compound	space group	functional	non-SOC r2SCAN band gap [eV]	lab value
CuScS2	P2/m, monoclinic	r²SCAN	0.90	CuScS2 (P3m1): band gap = 1.8 eV (optical absorption)
MgGe2Se3	Immm	r²SCAN	0.69	-
Rb2Se3	Cmc21, orthorhombic	r²SCAN	0.98	-
Hf(AsO4)F	C2/m	r²SCAN	5.50	-
CsTl2LaCl6	R3	r²SCAN	4.36	-
BaCd2(PO4)2	R-3, rhombohedral	r²SCAN	3.33	-
La3BiS6	R-3	r²SCAN	2.62	-
Sr3VN3	P63/m	r²SCAN	0.48	-
Na5V2N5	C2/m, monoclinic	r²SCAN	1.75	-
double perovskite Rb2LiYBr6	-	r²SCAN	4.56	-
PbCeWO6	P-31c, trigonal	r²SCAN	1.42	-
C15H17NO2	P-1, triclinic	r²SCAN	3.47	-
AcAg2BSe4	I222, orthorhombic	r²SCAN	0.49	-
Mg2Te2O7	Cm, monoclinic	r²SCAN	3.51	-
RbAgLaBr5	C2/c, monoclinic	r²SCAN	3.62	-
Ba2NCl	R3m, rhombohedral	r²SCAN	1.62	-
C12H5Cl2N5O7	P-1, triclinic	r²SCAN	2.29	-
YInGa2Br6	R3, rhombohedral	r²SCAN	3.13	-
Li3Ge2Cl7	Cmc21, orthorhombic	r²SCAN	3.80	-
Sc2SnSe4	Cmcm, orthorhombic	r²SCAN	0.71	-
C14H24AuKN2O6S2	P-1, triclinic	r²SCAN	3.84	-
C4H12BrP	P63mc, hexagonal	r²SCAN	5.06	-
KBa2LaF8	I-4m2, tetragonal	r²SCAN	7.41	-
Cs3RbTe2O8	P-3m1, trigonal	r²SCAN	3.76	-
KOCN	R3m	r²SCAN	4.87	-
AuAlS2	Pccm, orthorhombic	r²SCAN	1.65	-
C22H16N6O10Zn	P-1, triclinic	r²SCAN	2.25	-